First-principles data

According to r2SCAN+rVV10 with HSE06 band edges, the cubic MgRh2O4(110)/cubic BeSe(110) interface has a band offset VBM(MgRh2O4) − VBM(BeSe) of -0.42 eV and a band offset CBM(MgRh2O4) − CBM(BeSe) of -0.64 eV.

According to r2SCAN+rVV10, CsAg2P2Se6 [P-1, no. 2] has an Ag 4d PDOS at E_F (states/eV/Ag atom) of 0.43, a P 3p PDOS at E_F (states/eV/P atom) of 0.045 and a Se 4p PDOS at E_F (states/eV/Se atom) of 0.74.

According to r2SCAN+U+rVV10, TlCuBr5 [C2/c] has an occupied Br 4p band center relative to the valence band maximum of -1.61 eV.

At the HSE06 level, K2NiF6 [Fm-3m, no. 225] shows a computed bandgap of 4.59 eV.

According to r²SCAN, Tl2VSCl5 [I4mm, no. 107] ((001)-plane biaxial strain: +2%) has a volume per atom of 25.8 Å³/atom.

According to r²SCAN, the La10S19(001) surface [P42/n, no. 86] (2 S termination above S) has a mean of the two principal surface stresses (tension positive) of 2.4 N/m.

At the r2SCAN+rVV10 level, C4H6CdClN2O4P [P-1, no. 2] shows a centroid of the Cd-projected phonon DOS of 114 cm^-1, a centroid of the C-projected phonon DOS of 866 cm^-1, a centroid of the P-projected phonon DOS of 610 cm^-1, a centroid of the O-projected phonon DOS of 462 cm^-1, a centroid of the N-projected phonon DOS of 723 cm^-1 and a centroid of the H-projected phonon DOS of 1668 cm^-1.

According to r²SCAN, CaYPt2In4 [Amm2] has an unscreened Drude plasma frequency ħω_p of 4.31 eV, a smallest principal value of unscreened ħω_p of 4.01 eV, a lowest plasmon energy of 12.28 eV, a plasmonic quality factor −ε_1/ε_2 at 633 nm of 0.03, a solar absorptivity of the opaque material of 42 % and a fraction of daylight transmitted by a 10-nm-thick film of 24 %.

At the r2SCAN+rVV10 level, Ru(0001) on Si3N4(0001) (α-silicon nitride structure) (remark: this method failed its lab check) shows an ideal work of separation of 2.57 J/m2, a work of adhesion (limited to the metal's work of cohesion) of 2.57 J/m2 and a θ_c of 102 deg.

According to r²SCAN, an isolated Al impurity in FeB-type TiSi (remark: it replaces Si) has a dissolution energy at saturation of 0.55 eV and a solute-induced volume change of 3.9 Å³ per solute atom.

According to HSEsol, ordered ZrSb0.5As0.25P0.25 [P-3m1, no. 164] has a computed bandgap of 0.00 eV.

At the r2SCAN+rVV10 level, rhombohedral BiI3 [R-3] shows a mean Bader effective charge Q_B of Bi of 1.18 e and a mean Bader effective charge Q_B of I of -0.39 e.

According to r²SCAN, MnCoRh2 [P4/mmm, no. 123] has a product of resistivity and electron mean free path along the least favourable axis of 10.5 ×10⁻¹⁶ Ω m² and a spin polarization of the current of 28 %.

At the r2SCAN+U level, Cs2Fe2P3O8F7 [Aea2, no. 41] shows an electron effective mass along the b axis of 21 m_0.

According to r2SCAN shifted to the HSE06 gap, MgScAlO4 [R3m] has a n_⊥c (λ = 589 nm) of 1.85 and a refractive index for 589 nm light polarised parallel to the c-axis of 1.78. In experiments on MgScAlO4 (R-3m), the refractive index is 1.8148 (at 1690 nm, in the basal plane, Mueller-matrix ellipsometry). In experiments on MgScAlO4 (YbFe2O4 type, R-3m), the refractive index is 1.7726 (single crystal, at 589 nm, along c, variable angle spectroscopic ellipsometry).

According to r²SCAN, VMoRh [P4/nmm, no. 129] has an optical reflectivity R at 450 nm of 63 %, an optical reflectivity R at 550 nm of 64 %, an optical reflectivity R at 633 nm of 64 % and an optical reflectivity R at 650 nm of 64 %.

According to r2SCAN+rVV10, AgPb2NpS5 [Cmc21, no. 36] has a volume per atom of 24.2 Å³/atom.

At the r2SCAN+D3(BJ) level, Pd3Nb2S8 [P-3m1] shows an average electron effective mass of 1.41 m_0.

At the r2SCAN+rVV10 level, ZnPd(NH3)4(C2O4)2·4H2O [I222] shows an electric field gradient V_zz at N of -2.76 ×10²¹ V/m², a N-site field-gradient asymmetry parameter of 0.24, a N NQCC (absolute value) of 1.36 MHz, a highest nuclear quadrupole resonance frequency of nitrogen of 1.10 MHz, an electric field gradient V_zz at Zn of 3.03 ×10²¹ V/m² and a Zn-site field-gradient asymmetry parameter of 0.10.

According to PET-OMat-S (machine-learned potential), Cd2Ag3 [Immm, no. 71] (-3% [001] uniaxial strain) has a lowest q = 0 optical phonon frequency ν_opt (minus sign if imaginary) of 40.98 cm^-1.

According to r²SCAN, the BaP8(010) surface [P-1, no. 2] (P termination above BaP2, from the bulk band edges) has a conduction band minimum below the vacuum level of 3.50 eV.

At the r²SCAN level, Ag5H2F12 [P21/c] shows a magnetic moment per atom of 0.00 Bohr magnetons per atom.

At the r²SCAN level, CaPdZn2Si [Imm2, no. 44] shows an electric field gradient V_zz at Ca of -0.39 ×10²¹ V/m², a Ca-site field-gradient asymmetry parameter of 0.30, a Ca NQCC (absolute value) of 0.385 MHz, a highest nuclear quadrupole resonance frequency of calcium of 0.082 MHz, an electric field gradient V_zz at Pd of -1.87 ×10²¹ V/m² and a Pd-site field-gradient asymmetry parameter of 0.84.

At the HSE06 level, Ti4NiAl5 [P4/mmm] shows an E_form of -0.52 eV/atom.